Computed values

We ran r²SCAN+rVV10 on MgGa₂I₈ (magnesium gallium iodide) [C2/m, #12] and found that its net spin moment is 0.00 Bohr magnetons per atom.
We ran DFT (r2SCAN) on FePd₂Te₂ (iron palladium telluride) [Ibam, #72] and found that its volumetric mass density is 7.91 g/cm³, its decomposition energy (negative if stable) is 75 meV per atom, its cohesive energy per atom is 3.71 eV atom⁻¹ and its Fermi-level density of states is 0.43 per eV per atom.
We ran r²SCAN+rVV10 on O₉SeZr₃ [P-3, #147] and found that its volume is 14.2 Å³ per atom.
We ran DFT (r2SCAN) on LiBeN (lithium beryllium nitride) [P2₁/c, #14] and found that its volumetric mass density is 1.97 g/cm³, its decomposition energy (negative if stable) is -84 meV per atom and its cohesive energy per atom is 4.39 eV atom⁻¹.
We ran DFT-PBEsol on α-Ti [P63/mmc] (remark: doubtful) and found that its density of states N(E) averaged over approximately E_F ± 0.2 eV is 1.130 states/eV per atom.
When Ag₂PdCl₄ (silver tetrachloropalladate(II)) [C2/m, #12] is calculated with HSEsol, the net spin moment is 0.00 Bohr magnetons per atom.
We ran WC+SOC on 1T-palladium ditelluride (pressure: 3 GPa) and found that its density of states N(E) averaged over approximately E_F ± 0.2 eV is 0.484 states/eV per atom and its average Fermi velocity is 6.742 10⁵ m/s.
When AgMgInBr₆ (silver magnesium indium bromide) [P312, #149] is calculated with optB86b-vdW, the net spin moment is 0.00 Bohr magnetons per atom.
When SrAl₂Si₂ (strontium aluminum silicide) [P-3m1, #164] is calculated with PET-OMAD-S (machine-learned potential), the B_0 is 58 GPa. When it is measured, the bulk modulus is 64 GPa (alpha, trigonal CaAl2Si2-type, powder, 300 K, high-pressure synchrotron XRPD).
We ran DFT (r2SCAN) on a substitutional B dopant (B(C)) in a sheet of C (carbon) (3.12% B doping) (remark: doubtful) and found that its work function is 5.08 eV.
We ran DFT-PBEsol on As2CrO6 [P-31m] and found that its density of states N(E) averaged over approximately E_F ± 0.4 eV is 0.285 states/eV per atom.
When SbOCl (antimony chloride oxide) [P2₁/c, #14] is calculated with DFT (r2SCAN), the computed band-gap energy is 3.59 eV.
We ran r²SCANh on LiCuO [I4/mmm] and found that its volume is 11.2 Å³ per atom. In the lab, LiCuO (I4/mmm) shows a volume of 11.50 Å³/atom (diffraction).
When Ge₂PbSe₃ [P-3m1, #164] ((0001) biaxial strain, ε = +1.6%) is calculated with MACE-MPA-0 (machine-learned potential), the E_strained − E_unstrained is 2.516 meV per atom and the mean in-plane stress (negative in compression) is 1.002 GPa.
When NaYSiO₄ (sodium yttrium orthosilicate) [Pnma, #62] is calculated with DFT (r2SCAN), the maximum zone-center phonon frequency without the nonanalytic correction is 1035 cm^-1, the Raman efficiency of the most intense line between 700 and 1400 cm⁻¹ is 21.9 10⁻⁹ per cm and steradian, the total Raman efficiency S_tot in the 700–1400 cm⁻¹ window without LO lines is 56.8 10⁻⁹ per cm and steradian and the fraction of the full spectrum's integrated Raman intensity due to the strongest line from 700 to 1400 cm⁻¹ is 17 %.
We ran DFT (LDA) on TaGe [R-3m] (remark: doubtful: it includes the strain energy of another functional's geometry) and found that its formation enthalpy is 0.47 eV atom⁻¹.
When Ga2IBr4Cl3 [P2] is calculated with rev-vdW-DF2, the net spin moment is 0.00 Bohr magnetons per atom.
When a sheet of orthorhombic GeS [Pnma] (1 layer) is calculated with rev-vdW-DF2, the cleaving energy is 0.50 J m-2.
We ran DFT (r2SCAN) on La₂MnCrO₆ (lanthanum manganese chromium oxide) [P-1, #2] and found that its volume is 11.9 Å³ per atom.
We ran r²SCAN+U on NaLaMn2O6 [R32] and found that its net spin moment is 0.00 Bohr magnetons per atom.
We ran DFT (r2SCAN) on TaOs2B [C2/m] (no spin) and found that its volumetric mass density is 18.46 g/cm³, its cohesive energy per atom is 7.96 eV atom⁻¹ and its Fermi-level density of states is 0.43 per eV per atom.
We ran DFT-PBEsol on wulfenite (PbMoO4) [I41/a] (remark: without LO-TO splitting) and found that its maximum zone-center phonon frequency (no LO-TO splitting) is 860 cm^-1. When it is measured, the highest zone-centre phonon is 866 cm⁻¹ (powder, Raman).
We ran DFT (r2SCAN) on LaRhC₂ (lanthanum rhodium carbide) [Amm2, #38] and found that its B_0 is 144 GPa.
When rhombohedral dibismuth tritelluride is calculated with vdW-DF-cx, the computed direct gap E_g^dir is 0.29 eV. As measured, Bi2Te3 (R-3m) has a smallest direct gap of 0.18 eV.